Simulation summary

With r²SCAN+rVV10 with HSE06 band edges, we obtain for ZnSe (110) deposited on InGaP$_2$ (100) [zincblende (110)] a valence offset (film less substrate) of -0.564 eV and a conduction offset (film less substrate) of -0.00331 eV.

Calculations on CaNi$_4$As$_3$ [P4/mmm, tetragonal] with r²SCAN yield a volume of 15.1 Å³/atom.

Calculations on TlOCl [Pmmn] with HSE yield a theoretical least direct gap of 2.21 eV, a theoretical band gap with spin-orbit coupling of 1.87 eV and a theoretical least direct gap with spin-orbit coupling of 2.21 eV.

With r²SCAN, we obtain for Li$_4$AgGe [Cmcm, orthorhombic] a mean Bader charge (Li) of 0.84 e, a mean Bader charge (Ag) of -1.40 e and a mean Bader charge (Ge) of -1.97 e.

Calculations on Sr$_2$CuTaO$_6$ [Fm$\bar{3}$m, cubic] with r²SCAN+U yield an energy of formation of -2.69 eV/atom.

With rev-vdW-DF2, we obtain for BN (boron nitride) [P$\bar{6}$m2, hexagonal] a lowest optical phonon at the zone centre (negative if imaginary) of 53.07 cm⁻¹.

Calculations on Ba$_2$CaMoO$_6$ [I4/m, tetragonal] with HSE yield a theoretical least direct gap of 3.55 eV.

Calculations on Si$_{\mathrm{Al}}$ in kyanite (Al$_2$SiO$_5$) (site 2i at 0.04 0.32 0.3, in the growth that favours it most) with r²SCAN with HSE06 band edges yield a formation energy with Fermi level at valence band top (charge +1) of -3.13 eV and a formation energy with Fermi level at valence band top (charge -1) of 10.60 eV.

Calculations on SrPtTe [I4$_1$md, tetragonal] with PET-OMat-S (machine-learned potential) yield a bulk modulus of 60 GPa.

Calculations on Rb2TiF6 [P63mc] with r²SCAN yield a mean Bader basin volume (Rb) of 24.6 Å³, a mean Bader basin volume (Ti) of 6.4 Å³ and a mean Bader basin volume (F) of 15.6 Å³.

Calculations on Li$_{\mathrm{Mg}}$ in triclinic dimagnesium diborate (site 2i at 0.27 0.63 0.9) with HSE (remark: further charges may be stable) yield a transition level above valence band (0/-1) of 0.81 eV and a transition level below conduction band (0/-1) of 6.36 eV.

With r²SCAN+rVV10, we obtain for zeta′-Au$_5$Sn a shear modulus of 20 GPa and a Young's modulus of 58 GPa. Measurements on Au5Sn (R32) find a Young's modulus of 76 GPa (nanoindentation).

Calculations on valence-band holes in rutile titanium(IV) oxide [P4$_2$/mnm, tetragonal] with r²SCAN+SOC yield a Seebeck coefficient at 300 K (doping 1e+18 per cm³) of 602 μV/K, a Seebeck coefficient at 300 K (doping 1e+19 per cm³) of 404 μV/K, a Seebeck coefficient at 300 K (doping 1e+20 per cm³) of 210 μV/K and a Seebeck coefficient at 300 K (doping 1e+21 per cm³) of 59 μV/K.

Calculations on CaZnF$_4$ [P2$_1$/c, monoclinic] with r²SCAN yield a mean Bader charge (Ca) of 1.70 e, a mean Bader charge (Zn) of 1.52 e and a mean Bader charge (F) of -0.80 e.

Calculations on La$_3$AgZn [Cmcm, orthorhombic] with r²SCAN yield a theoretical band gap of 0.00 eV.

With r²SCAN, we obtain for Nb2V10Au3Hg [Pmmm] a density of 9.93 g/cm³, an energy above competing phases of 57 meV/atom, a cohesive energy of 4.44 eV/atom and a states at Fermi level of 0.90 per eV per atom.

With GGA-PBEsol, we obtain for SrCaMgN6C6O6 [R3] a volume of 10.2 Å³/atom.

Calculations on Ba$_3$Cu [P4/mmm, tetragonal] with r²SCAN yield a unscreened plasma energy of free electrons of 2.71 eV, a least unscreened plasma energy over polarisations of 2.29 eV, a lowest plasmon of 7.33 eV, a plasmonic quality −ε1/ε2 at 633 nm of 0.38, a sunlight absorbed by an opaque piece of 47 % and a daylight through a 10 nm film of 47 %.

Calculations on Ta8N [P42/mnm] with r²SCAN yield a plasma frequency of 4.53 eV, a rms Fermi velocity of 4.29 ×10⁵ m/s, a resistivity times mean free path of 10.7 ×10⁻¹⁶ Ω m², a lowest plasma frequency of 3.61 eV, a highest plasma frequency of 5.97 eV and a resistivity times mean free path along best axis of 6.29 ×10⁻¹⁶ Ω m².

With LAK, we obtain for PbN3Br [P21/m] an onset of strong absorption (10 per μm) of 3.553 eV, a reflectance at 589 nm of 18.30 %, a refractive index at 589 nm of 2.495, an extinction coefficient at 589 nm of 0.000, a refractive index at 193 nm of 1.670 and an extinction coefficient at 193 nm of 1.752.

Calculations on LuCu$_6$O$_8$ [Fm$\bar{3}$m, cubic] with r²SCAN yield a bulk modulus of 147 GPa.

With HSE, we obtain for K$_3$AgMn$_2$Br$_9$ [P$\bar{3}$m1, trigonal] a sizes of the largest moments within atomic spheres (Mn) of 4.38 μB and a sizes of the largest moments within atomic spheres (Ag) of 0.13 μB.

Calculations on Sc$_4$CoAl$_3$ [P4/mmm, tetragonal] with r²SCAN yield an energy of formation of -0.46 eV/atom.

Calculations on a (110) slab of Cr$_5$Al [P4/mmm, tetragonal] (4.1 Å film) with r²SCAN (remark: doubtful) yield a surface energy of 2.22 J/m2.

Calculations on Mg$_4$Ni$_2$In$_3$ [C2/m, monoclinic] with r²SCAN yield an absorption of a small sphere in water (400 to 700 nm) of 12 μm²/μm³ and an absorption of a small sphere in water (700 to 1350 nm) of 4.9 μm²/μm³.

With r²SCAN, we obtain for ZrTa$_2$Nb [P4/mmm, tetragonal] a quadrupole coupling size (Ta) of 283 MHz, a highest NQR line (Ta) of 60.7 MHz, a field gradient Vzz (Nb) of 5.55 ×10²¹ V/m², a field gradient's asymmetry (Nb) of 0.00, a quadrupole coupling size (Nb) of 43.0 MHz and a highest NQR line (Nb) of 7.16 MHz.

Calculations on GaBi [I4/m] (at 2 GPa) with PET-OMat-S (machine-learned potential) yield a volume of 26.0 Å³/atom.

With HSE, we obtain for Sr$_3$Mn$_2$AmO$_8$ [Amm2, orthorhombic] a theoretical gap of one spin of 4.35 eV.

With r²SCAN+SOC, we obtain for Sr5P3F [P63/mcm] a undoped conductivity over relaxation time (900 K) of 0.0046 ×10¹⁸ per Ω m s.

With HISS, we obtain for W$_2$RuPt [Cmmm, orthorhombic] a density of states within about 0.2 eV of the Fermi level of 0.363 states/eV per atom and a mean Fermi velocity of 7.666 10⁵ m/s.

Calculations on LaPdAsO [P4/nmm] with r²SCAN yield a nearest neighbours (La–O) of 2.41 Å and a nearest neighbours (Pd–As) of 2.49 Å.

Calculations on YCuS$_2$ [Pnma, orthorhombic] with r²SCAN yield a hole mass (along b) of 0.88 m_e, a hole mass (along c) of 1.4 m_e and a hole mass (along a) of 2.7 m_e.